Calculated properties

Task: estimate the r2SCAN+rVV10 result for tetragonal Rh<sub>2</sub>CsP<sub>2</sub> (space group I4/mmm).
Answer: average volume per atom 21.9 A^3/atom

Task: estimate the DFT-PBE result for monoclinic ordered Sn<sub>0.75</sub>Ge<sub>0.25</sub>C (space group Pm).
Answer: DOS within ~0.4 eV of E<sub>F</sub> 0.118 states/eV per atom and formation energy referenced to the R-3m phases of GeC and SnC 44.37 meV per atom

Task: estimate the DFT-r2SCAN result for praseodymium aluminum garnet (Al<sub>5</sub>Pr<sub>3</sub>O<sub>12</sub>).
Answer: mass density 5.33 g/cm^3 and signed distance to the hull of all other phases (positive above) 49 meV per atom

Q: What does WC give for hexagonal Nb<sub>2</sub>TaN<sub>3</sub> (space group P-62m) (in the TaW<sub>2</sub>N<sub>3</sub> lattice)?
A: The DOS within ~0.2 eV of E<sub>F</sub> is 0.079 states/eV per atom.

Task: estimate the DFT-r2SCAN result for cubic Mn<sub>2</sub>GdH<sub>6</sub> (space group F-43m).
Answer: modulus of rigidity (G) 50 GPa and Young's modulus (Y) 127 GPa

Task: estimate the r2SCAN+U+rVV10 result for FeMoBr2Cl4 (space group C2/c).
Answer: average volume per atom 25.4 A^3/atom

Task: estimate the PBEsol+DMFT at 600 K with a fixed double counting, paramagnetic result for cubic MnTi (space group Pm-3m) (double counting: fixed, kelvin: 600).
Answer: energy gap from paramagnetic DMFT 0.0 eV, DMFT mass renormalization 1.5, Sommerfeld coefficient γ per formula unit from DMFT 10.8 mJ/(mol K²), largest PM-state long-lived site magnetic moment along one axis calculated with DMFT 0.6 μB and largest equal-time local moment along one axis in DMFT 2.06 μB

Task: estimate the DFT-PBEsol result for tetragonal AlCuAg<sub>2</sub> (space group I-4m2).
Answer: second-order elastic constant C<sub>44</sub> 56.46 GPa, ħω_p (directional average) 7.920 eV, Drude ħω_p (ab-plane component) 8.411 eV, free-carrier plasma energy in the c direction 6.835 eV, ρ<sub>0λ</sub> averaged over transport directions 9.052 10⁻¹⁶ Ω m² and ρλ perpendicular to the c-axis 8.174 10⁻¹⁶ Ω m²

Q: What does vdW-DF-cx give for a neutral Se-on-Ge antisite (site 2 of 2) in Ge2Sb4SeTe7 (space group P1) (28-atom cell)?
A: The calculated E<sub>LUMO</sub> − E<sub>HOMO</sub> is 0.183 eV.

Q: What does r2SCAN+rVV10 give for monoclinic TiNa<sub>2</sub>O<sub>3</sub> (space group C2/c)?
A: The mass density is 3.64 g/cm^3, the signed distance to the hull of all other phases (positive above) is -22 meV per atom and the cohesive energy is 5.32 eV atom⁻¹.
Experimentally, TiNa2O3 (phase not stated) has a density of 3.19 g/cm³.

Task: estimate the DFT-r2SCAN result for CaLuNiH5 (space group I4mm).
Answer: average volume per atom 9.5 A^3/atom

Q: What does DFT-PBEsol give for zinc-blende InP (space group F-43m) (+1% uniaxial strain along [111])?
A: The G<sub>H</sub> is 32.28 GPa, the modulus of elasticity (Hill average) is 83.16 GPa, the strain-induced change in total energy is 0.761 meV per atom, the uniaxial stress (tension positive) is 1.047 GPa and the ν (Hill average) is 0.288.
When unstrained InP (F-43m) is measured, the shear modulus is 34.3 GPa (isotropic average of measured elastic constants), the Young's modulus is 89 GPa and the Poisson's ratio is 0.36.

Task: estimate the r2SCAN, averaged at 300 K result for trigonal MgTl<sub>2</sub>S<sub>2</sub> (space group P-3m1).
Answer: mean hole effective mass m<sub>h</sub>* 0.45 m0

Q: What does PET-OMAD-S (machine-learned potential) give for tetragonal Mo<sub>2</sub>PbSrO<sub>8</sub> (space group I-4)?
A: The transverse sound velocity v<sub>t</sub> of the polycrystalline aggregate is 2.196 km s⁻¹ and the elastic-constant Debye temperature T<sub>D</sub> is 300.0 K.

Task: estimate the r2SCAN+U result for triclinic CuNi<sub>2</sub>P<sub>2</sub>O<sub>8</sub> (space group P-1).
Answer: calculated bandgap energy 1.89 eV

Q: What does rSCAN give for rock salt rubidium hydride (space group Fm-3m)?
A: The calculated minimum direct energy gap is 3.245 eV.
Measurements on it find a band gap of 4.91 eV (powder, optical transmission).

Q: What does DFT-r2SCAN give for hexagonal AuYbGe (space group P6<sub>3</sub>/mmc)?
A: The net spin moment is 0.00 μB/atom.

Q: What does r2SCAN+rVV10 give for orthorhombic bismuth triselenide (space group P2<sub>1</sub>2<sub>1</sub>2<sub>1</sub>)?
A: The average volume per atom is 29.3 A^3/atom.
Experiment gives Bi2Se3 (R-3m) a volume of 28.38 Å³/atom (diffraction).

Task: estimate the r2SCAN+rVV10 result for InAlP2 (space group Pna21).
Answer: heat of formation -0.54 eV atom⁻¹

Q: What does DFT-r2SCAN give for hexagonal PdNaAs (space group P6<sub>3</sub>/mmc)?
A: The mass density is 6.62 g/cm^3, the cohesive energy is 3.05 eV atom⁻¹ and the density of states at the Fermi level is 0.42 per eV per atom.

Q: What does PBEsol, fully quasi-harmonic give for tetragonal Ti<sub>2</sub>EuSrO<sub>5</sub> (space group P4/mmm)?
A: The direction-averaged CLTE (PBEsol, full QHA, T = 300 K) is 12.2 ppm/°C.

Q: What does r2SCAN+D4 give for triclinic Li<sub>2</sub>(H<sub>2</sub>PO<sub>4</sub>)<sub>2</sub>·H<sub>2</sub>O (space group P1)?
A: The mass density is 2.03 g/cm^3 and the signed distance to the hull of all other phases (positive above) is 42 meV per atom.

Task: estimate the r2SCAN+rVV10 result for tetragonal RuTcHfSb (space group P4/nmm).
Answer: net spin moment 0.00 μB/atom

Q: What does DFT-HSE06 give for N<sub>O</sub> (3-fold site) in orthorhombic ordered Sn<sub>0.5</sub>Si<sub>0.5</sub>O<sub>2</sub> (space group Cmmm) (on 1 of 16 sublattice sites) (remark: doubtful)?
A: The calculated largest spacing between adjacent energy levels near the Fermi level is 2.609 eV.

Task: estimate the r2SCAN, from the Fermi surface result for Ni2Po2Cl (space group R-3m).
Answer: average unscreened plasma frequency 3.51 eV

Q: What does r2SCAN+rVV10 give for tetragonal W<sub>2</sub>K<sub>4</sub>OCl<sub>10</sub> (space group I4/mmm)?
A: The calculated min. direct gap is 1.32 eV.

Q: What does DFT-r2SCAN give for vacancy-ordered double perovskite Cs2PtBr6 (space group Fm-3m)?
A: The heat of formation is -1.24 eV atom⁻¹.

Q: What does DFT-r2SCAN give for cubic Ru<sub>4</sub>Co<sub>3</sub>KO<sub>12</sub> (space group Im-3)?
A: The mass density is 6.60 g/cm^3, the signed distance to the hull of all other phases (positive above) is 53 meV per atom, the cohesive energy is 4.96 eV atom⁻¹ and the density of states at the Fermi level is 0.20 per eV per atom.

Task: estimate the r2SCAN+rVV10 result for rock salt bismuth monoselenide.
Answer: heat of formation -0.15 eV atom⁻¹
Measurements on BiSe (P-3m1) find a formation enthalpy of -44 kJ/mol (298.15 K, solution calorimetry).

Q: What does DFT-PBE give for tetragonal MoNbN (space group P4/nmm)?
A: The net spin moment is 0.00 μB/atom.

Task: estimate the DFT-r2SCAN result for tetragonal Ir<sub>4</sub>AcB<sub>4</sub> (space group P4<sub>2</sub>/n).
Answer: mass density 14.28 g/cm^3, signed distance to the hull of all other phases (positive above) -2 meV per atom, cohesive energy 6.89 eV atom⁻¹ and density of states at the Fermi level 0.27 per eV per atom

Task: estimate the DD-r2SCANH with spin-orbit coupling result for wolframite InTaO4 (space group P2/c).
Answer: DD-r²SCANH direct–fundamental gap difference E<sub>g</sub>,dir − E<sub>g</sub> 0.18 eV